Compound & Symmetry & System & Method & Remark & Result & observed \\
\hline
Co2Cu4O5 & Pc, #7 & - & r²SCAN+U & - & magnetic moment 0.01 μ_B/atom & - \\
V2CGe & P6_3/mmc, #194 & at p = 6 GPa & r2SCAN & - & V/N 11.4 A^3/atom & - \\
WC (10-10) [P-6m2]/CdSe (11-20) [P6_3mc] junction & - & - & r²SCAN+rVV10 & - & smallest cross-interface atomic separation 1.99 Å; interfacial dipole shift 0.74 eV & - \\
FrAuI2Cl & I4/mmm & - & r²SCAN+rVV10 & - & formation enthalpy -0.96 eV per atom & - \\
AlLa3Si2 & Pnma, #62 & - & r2SCAN & - & shear modulus G 34.7 GPa; Young's modulus 85.0 GPa; Poisson's ratio 0.22; D_calc 5.10 g/cm^3; bulk modulus 49.1 GPa; AU 0.40 & - \\
BiSrS2F & P4/nmm, #129 & bismuth-on-strontium antisite defect, at the allowed chemical potentials that minimize its formation energy & r²SCAN+rVV10 with HSE06 band edges & further charges may be stable; By its imaginary polar vibration the perfect crystal would distort at 0 K, and these numbers are for the undistorted form & formation energy for EF in the middle of the band gap -0.12 eV & - \\
C18H14O & P2_1, #4 & - & HSE06 & - & calculated Eg^dir 3.54 eV; calculated electronic band gap Eg with SOC included 3.30 eV & - \\
amorphous hafnium-silicon-nitrogen-oxygen (18.2 at.% Hf, 18.2 at.% Si, 18.2 at.% N and 45.5 at.% O) & - & chlorine at an interstitial site, ⟨…⟩ over sites & r2SCAN & the same calculation in HSE06 failed its lab check in oxides; a learned potential made the glass & charge-state transition level (+/0) referenced to the VBM 0.62 eV; charge-state transition level (0/−) referenced to the VBM 0.62 eV; charge-state transition level (+/−) referenced to the VBM 0.62 eV & - \\
CdZnTe2 & Cm & - & HSE06 with spin–orbit coupling & - & Seebeck coefficient at zero doping and T = 900 K -610 μV K⁻¹ & - \\
ZnAuLa & P-6m2, #187 & - & r2SCAN & metallic, and in good metals electrons carry most of the heat & Pugh's ratio B/G 4.28; longitudinal sound velocity 3.13 km/s; shear wave velocity 1.32 km/s; average sound velocity 1.49 km/s; characteristic Debye temperature Θ 155 K; minimal lattice thermal conductivity (k_min) 0.39 W/m-K & - \\
K2CsBS3 & Pmmn, #59 & - & r²SCAN with spin–orbit coupling & - & r2SCAN gap with SOC 3.02 eV & - \\
Ba3SnTeS4 & Cmcm & K on Ba's site, site 8f at 0 0.35 0.02 & r²SCAN+rVV10 with HSE06 band edges & further charges may be stable & spectral width of the emission at T = 300 K (e⁻ capture, initial q = 0) 0.49 eV & - \\
Al2ZnLa8 & Immm, #71 & - & r2SCAN & - & magnitude of the Al quadrupole coupling constant 4.34 MHz; highest Al NQR frequency 1.30 MHz & - \\
PdIrRhNi & P4mm, #99 & - & HSE06 & - & calculated E_gap 0.00 eV & - \\
BaAg2GeSeS3 & Cm & electrons & HSE06 with spin–orbit coupling & - & 600 K Seebeck coefficient when doped to 1e+18 carriers per cubic centimeter -392 μV K⁻¹; 600 K Seebeck coefficient when doped to 1e+19 carriers per cubic centimeter -204 μV K⁻¹; 600 K Seebeck coefficient when doped to 1e+20 carriers per cubic centimeter -70 μV K⁻¹ & - \\
Mo3U2Ge4 & P2_1/c, #14 & - & r2SCAN & - & Ge 4s electron count per atom (filled states) 1.2; DOS-weighted average of E − EF over occupied Ge 4s states -9.24 eV; Ge 4p electron count per atom (filled states) 2.6; DOS-weighted average of E − EF over occupied Ge 4p states -3.39 eV & - \\
CuNiSc(112) slab & Imma, #74 & treated as non-magnetic & r2SCAN & - & surface energy σ 1.90 J/m^2 & - \\
ZnIrLa(001) slab & Pnma, #62 & 12.3 Å thick & optB88-vdW & doubtful: it includes the strain energy of another functional's geometry & surface energy σ 1.31 J/m^2 & - \\
orthorhombic MnSb2S4 & - & - & HSE06 & - & calculated Eg^dir 1.76 eV & - \\
H2MnO2 & C2/m, #12 & under biaxial strain of -3% in the (001) plane & vdW-DF-C09 & - & maximum atom-resolved spin moment 4.438 Bohr magnetons; E_strain 8.239 meV per atom; mean in-plane stress σ∥ (positive = tensile) -5.335 GPa & unstrained H2MnO2 (P-3m1): ordered moment 4.95 μB (powder, for Mn, low-temperature magnetic structure determination) \\
SnPtTh & F-43m, #216 & holes in the valence band & r²SCAN with spin–orbit coupling & The undoped crystal's own electrons and holes change the coefficient by 10 μV/K or more up to 10¹⁸ per cm³ at 600 K and up to 10¹⁹ at 900 K, and the second set's often at heavier doping and lower temperature too. Those values hang on the gap, and on giving electrons and holes the same relaxation time. HSE06 gives these bands a gap of 0.95 eV & 600 K Seebeck coefficient when doped to 1e+18 carriers per cubic centimeter 627 μV K⁻¹; 600 K Seebeck coefficient when doped to 1e+19 carriers per cubic centimeter 469 μV K⁻¹; 600 K Seebeck coefficient when doped to 1e+20 carriers per cubic centimeter 276 μV K⁻¹; 600 K Seebeck coefficient when doped to 1e+21 carriers per cubic centimeter 107 μV K⁻¹ & - \\
Ag4CaBa & P6/mmm, #191 & - & r2SCAN & - & stiffness coefficient c11 80.6 GPa; stiffness coefficient c12 45.7 GPa; stiffness coefficient c13 25.8 GPa; stiffness coefficient c33 52.8 GPa; stiffness coefficient c44 15.9 GPa & - \\
Mg3Ca2 & P4/mmm, #123 & - & r2SCAN & - & nearest-neighbour spacing d(Mg–Mg) 3.17 Å; shortest Ca–Mg bond length 3.41 Å & - \\
h-MnYO3 & P6_3cm, #185 & - & PBEsol & - & D_calc 5.28 g/cm^3; energy relative to competing phases 1 meV per atom & density 5.14 g/cm³ (hexagonal, single crystal) \\
C12H11N3O3 & P-1, #2 & - & r²SCAN+rVV10 & - & hole effective mass along a direction 11° from [011] 1.1 m₀; hole effective mass along a direction 15° from [01−1] 6.8 m₀; hole effective mass at 7° from the normal to the bc plane 21 m₀ & - \\
BeZn2Te3 & Cmc2_1, #36 & - & HSE06 & - & calculated Eg^dir 2.62 eV; calculated electronic band gap Eg with SOC included 2.31 eV; D_calc 5.44 g/cm^3; energy relative to competing phases 13 meV per atom & - \\
ZnCo2Ca & R3m, #160 & - & r²SCAN with spin–orbit coupling & - & spin magnetization 0.42 T & - \\
Al4CuCo & R-3m, #166 & - & revTPSS & - & formation enthalpy -0.17 eV per atom & - \\
SrHfAs2O8 & P-3, #147 & - & r²SCAN shifted to the HSE06 gap & - & n(0) 1.73; optical dielectric constant 3.00; index of refraction at 589 nm 1.75; birefringence in the long-wavelength limit 0.042; birefringence (λ = 589 nm) 0.043; Abbe number 51 & - \\
CrAcO3 & Pm-3m, #221 & - & r²SCAN+U & - & V/N 12.2 A^3/atom & - \\
Y2NaRbF8 & Pmmm, #47 & - & r2SCAN & - & average electron effective mass 0.66 m₀ & - \\
Al8NbSc3 & R3m, #160 & - & r2SCAN & - & interband ε2 at 3 eV 16; interband ε2 at 5 eV 12 & - \\